In the gas phase, Po has an ionization energy of 8.42 eV as a free atom.

The ionization energy of Zr is 6.63 eV.

The ionization energy of the Ra atom is 5.28 eV.

Th has an ionization energy of 6.31 eV.

What is the ionization energy of Ne? It is 21.56 eV.

The ionization energy of Li is 5.39 eV.

For Ru, the ionization energy is 7.36 eV.

The element Na has an ionization energy of 5.14 eV.

In the gas phase, Es has an ionization energy of 6.37 eV as a free atom.

Sr has an ionization energy of 5.69 eV.